Experimental results

Experiments find that Fe2MnSi (L21, Fm-3m, Z = 4, 298 K) has a unit-cell volume of 182 Å³.
Experiments find that LiPd2Ge (Heusler (L2_1A type), Fm-3m, Z = 4, X-ray diffraction) has a unit-cell volume of 217 Å³.
Experiments find that CaCd2As2 (P-3m1, 5 atoms per cell) has a unit-cell volume of 120 Å³.
Experiments find that Ba2CeIrO6 (Fm-3m, 40 atoms per cell, powder, 4 K, neutron Rietveld) has a unit-cell volume of 595 Å³.